[DFT (r2SCAN)] Ca2PtGe2 (C2/m): elastic constant (C44) = 45.8 GPa, elastic constant (C55) = 41.4 GPa, elastic constant (C66) = 40.8 GPa, elastic constant (C15) = -6.1 GPa, elastic constant (C25) = 7.4 GPa, elastic constant (C35) = 3.6 GPa
[DFT (r2SCAN)] BaPbGeO4 (P212121): hole Frohlich coupling = 5.60, mean longitudinal polar phonon = 43 meV
[r²SCAN+U] CuMoO4-III (P-1): density = 5.54 g/cm³, energy above competing phases = -12 meV/atom
[r²SCAN+rVV10] Hg2Zn2Te3S (C2): magnetic moment = 0.00 μB per atom
[DFT (r2SCAN)] C15 HfV2: bulk modulus = 118 GPa; vs experimental value: bulk modulus = 117 GPa (sound velocity)
[DFT (r2SCAN)] BaU2B2O10 (C2/m): theoretical band gap = 2.34 eV
[hybrid DFT (HSE06)] Sr4N2HBr (R-3m): theoretical least direct gap = 2.90 eV, theoretical band gap with spin-orbit coupling = 2.89 eV
[r²SCAN+U] MgMnInO4 (P4122): electrons per atom (filled shells, Mn 3d) = 4.9, band centre from the valence band top (filled shells, Mn 3d) = -3.86 eV, electrons per atom (filled shells, In 5s) = 0.5, band centre from the valence band top (filled shells, In 5s) = -5.87 eV, electrons per atom (filled shells, In 5p) = 0.7, band centre from the valence band top (filled shells, In 5p) = -4.47 eV